Task: estimate the r²SCAN result for Ag4CdGe2S7 (Cc).
Answer: shear modulus of elasticity 15 GPa and tensile modulus 41 GPa

Q: What does r²SCAN give for ordered Sc7Zr0.5Ti0.5 (Amm2)?
A: The shear modulus of elasticity is 38.5 GPa, the tensile modulus is 95.1 GPa, the Poisson ratio (ν) is 0.24, the ρ is 3.28 g/cc, the K is 59.9 GPa and the A_U is 0.07.

As measured, MgO (Fm-3m) has a Young's modulus of 315 GPa (ceramic, 293 K). As measured, MgO (periclase, Fm-3m) has a shear modulus of 130.3 GPa (298 K, isotropic average).
Task: estimate the r²SCAN result for MgO (P63/mmc).
Answer: shear modulus of elasticity 127 GPa and tensile modulus 303 GPa

Q: What does r²SCAN give for TiMoGa2Ge2 (P1)?
A: The shear modulus of elasticity is 97 GPa and the tensile modulus is 238 GPa.

Task: estimate the r²SCAN result for Mg3Cu2Ga4 (C2/m).
Answer: shear modulus of elasticity 29.3 GPa, tensile modulus 77.2 GPa, Poisson ratio (ν) 0.32, ρ 5.26 g/cc, K 66.3 GPa and A_U 1.8

Task: estimate the r²SCAN result for Au2S (Pn-3m).
Answer: shear modulus of elasticity 5 GPa and tensile modulus 14 GPa

Experiment gives CuS2 (Pa-3) a bulk modulus of 99 GPa (powder, synchrotron X-ray diffraction in a diamond anvil cell to 29.6 GPa). Experiment gives CuS2 (pyrite type, Pa-3) a density of 4.24 g/cm³.
Q: What does r²SCAN give for CuS2 (C2/m)?
A: The shear modulus of elasticity is 28.6 GPa, the tensile modulus is 76.8 GPa, the Poisson ratio (ν) is 0.34, the ρ is 4.24 g/cc, the K is 77.8 GPa and the A_U is 1.4.

Task: estimate the r²SCAN+U result for CaMn(PO4)2 (P-3).
Answer: shear modulus of elasticity 44.9 GPa, tensile modulus 111 GPa, Poisson ratio (ν) 0.24, ρ 3.53 g/cc, K 70.5 GPa and A_U 0.48

Task: estimate the r²SCAN result for Sr2Ag2Au (C2/m).
Answer: shear modulus of elasticity 16.6 GPa, tensile modulus 43.4 GPa, Poisson ratio (ν) 0.31, ρ 7.02 g/cc, K 36.7 GPa and A_U 0.43

Q: What does r²SCAN+U give for Bi2FeInO6 (R3)?
A: The shear modulus of elasticity is 35.8 GPa, the tensile modulus is 96.0 GPa, the Poisson ratio (ν) is 0.34, the ρ is 8.39 g/cc, the K is 94.5 GPa and the A_U is 2.4.

Task: estimate the r²SCAN+rVV10 result for Sb2Se (P-3m1).
Answer: shear modulus of elasticity 22.4 GPa, tensile modulus 55.8 GPa, Poisson ratio (ν) 0.25, ρ 6.15 g/cc, K 31.1 GPa and A_U 2.8

Task: estimate the r²SCAN+U result for Li11FeW7O28 (Cm).
Answer: shear modulus of elasticity 30 GPa and tensile modulus 79 GPa

Experiment gives BaSn(PO4)2 (C2/m) a density of 4.369 g/cm³ (single crystal, 298 K, X-ray density, single-crystal X-ray diffraction).
Task: estimate the r²SCAN result for BaSn(PO4)2 (P-3).
Answer: shear modulus of elasticity 41.0 GPa, tensile modulus 98.1 GPa, Poisson ratio (ν) 0.20, ρ 4.51 g/cc, K 53.6 GPa and A_U 0.36

Task: estimate the r²SCAN result for YMo2B6 (Immm).
Answer: shear modulus of elasticity 171 GPa, tensile modulus 415 GPa, Poisson ratio (ν) 0.22, ρ 6.17 g/cc, K 242 GPa and A_U 0.18

Task: estimate the r²SCAN result for Cr4GaC2As (P-6m2).
Answer: shear modulus of elasticity 89.5 GPa, tensile modulus 223 GPa, Poisson ratio (ν) 0.25, ρ 6.54 g/cc, K 148 GPa and A_U 0.10

Task: estimate the r²SCAN result for LuAgGe (P-62m).
Answer: shear modulus of elasticity 60 GPa and tensile modulus 149 GPa

Task: estimate the r²SCAN+rVV10 result for ZnBeSe2 (R3m).
Answer: shear modulus of elasticity 39 GPa and tensile modulus 100 GPa

Q: What does r²SCAN give for NbMn2 (Fd-3m)?
A: The shear modulus of elasticity is 77.2 GPa, the tensile modulus is 185 GPa, the Poisson ratio (ν) is 0.20, the ρ is 7.64 g/cc, the K is 103 GPa and the A_U is 0.00.

As measured, CoNi (fcc, Fm-3m) has a shear modulus of 69.6 GPa and a Young's modulus of 183.4 GPa (tensile test).
Q: What does r²SCAN give for L10 CoNi?
A: The shear modulus of elasticity is 90.7 GPa, the tensile modulus is 240 GPa, the Poisson ratio (ν) is 0.32, the ρ is 9.19 g/cc, the K is 224 GPa and the A_U is 5.4.

Task: estimate the r²SCAN result for LiNi2Sn (Fm-3m).
Answer: shear modulus of elasticity 30.3 GPa, tensile modulus 84.0 GPa, Poisson ratio (ν) 0.39, ρ 7.69 g/cc, K 124 GPa and A_U 16

Q: What does r²SCAN give for Al2SnO5 (Cmcm)?
A: The shear modulus of elasticity is 85.9 GPa, the tensile modulus is 223 GPa, the Poisson ratio (ν) is 0.30, the ρ is 4.79 g/cc, the K is 186 GPa and the A_U is 0.27.

Task: estimate the r²SCAN result for La8Ir4Ag (C2/m).
Answer: shear modulus of elasticity 12.7 GPa, tensile modulus 34.8 GPa, Poisson ratio (ν) 0.37, ρ 8.15 g/cc, K 42.1 GPa and A_U 1.5

Q: What does r²SCAN give for CaFe2Ni3 (P6/mmm)?
A: The shear modulus of elasticity is 73.0 GPa, the tensile modulus is 184 GPa, the Poisson ratio (ν) is 0.26, the ρ is 6.39 g/cc, the K is 126 GPa and the A_U is 0.10.

Q: What does r²SCAN+rVV10 give for Y5GaSe5 (C2/m)?
A: The shear modulus of elasticity is 40.8 GPa, the tensile modulus is 100 GPa, the Poisson ratio (ν) is 0.23, the ρ is 5.23 g/cc, the K is 61.7 GPa and the A_U is 0.76.

Q: What does r²SCAN+rVV10 give for InAs2Te (P4/mmm)?
A: The shear modulus of elasticity is 36 GPa and the tensile modulus is 92 GPa.

Q: What does r²SCAN give for CaYPt2In4 (Amm2)?
A: The shear modulus of elasticity is 37.4 GPa, the tensile modulus is 98.2 GPa, the Poisson ratio (ν) is 0.31, the ρ is 9.10 g/cc, the K is 87.6 GPa and the A_U is 1.0.

Task: estimate the r²SCAN+rVV10 result for Sb3Te (R-3m).
Answer: shear modulus of elasticity 19.4 GPa, tensile modulus 52.6 GPa, Poisson ratio (ν) 0.36, ρ 6.85 g/cc, K 60.5 GPa and A_U 5.9

Task: estimate the r²SCAN result for W5As4 (I4/m).
Answer: shear modulus of elasticity 99.8 GPa, tensile modulus 253 GPa, Poisson ratio (ν) 0.27, ρ 13.3 g/cc, K 183 GPa and A_U 0.58

Q: What does r²SCAN give for HfCuSiAs (P4/nmm)?
A: The shear modulus of elasticity is 81.1 GPa, the tensile modulus is 203 GPa, the Poisson ratio (ν) is 0.25, the ρ is 9.03 g/cc, the K is 135 GPa and the A_U is 0.22.

Q: What does r²SCAN give for YAg3Ti4O12 (Im-3)?
A: The shear modulus of elasticity is 90.3 GPa, the tensile modulus is 237 GPa, the Poisson ratio (ν) is 0.31, the ρ is 6.04 g/cc, the K is 213 GPa and the A_U is 0.05.

Task: estimate the r²SCAN+rVV10 result for C17H16N2 (P-1).
Answer: shear modulus of elasticity 5.1 GPa, tensile modulus 13.4 GPa, Poisson ratio (ν) 0.31, ρ 1.30 g/cc, K 11.6 GPa and A_U 2.3

Q: What does r²SCAN+U give for B-V2O5 (C2/c)?
A: The shear modulus of elasticity is 65 GPa and the tensile modulus is 169 GPa.